Computed values

[r2SCAN+D4] Ca3SiO (space group Imma, #74), -3.6% [010] uniaxial strain: atomic volume = 20.1 Å^3/atom; vs experiment: unstrained Ca3SiO (Pnma): volume 20.98 Å³/atom (diffraction)
[r2SCAN+rVV10] orthorhombic KNbO3(100) covered by cubic NaBr(100): W_sep = 0.321 J/m², shortest interatomic distance across the interface = 2.35 Å, interfacial dipole shift = 1.76 eV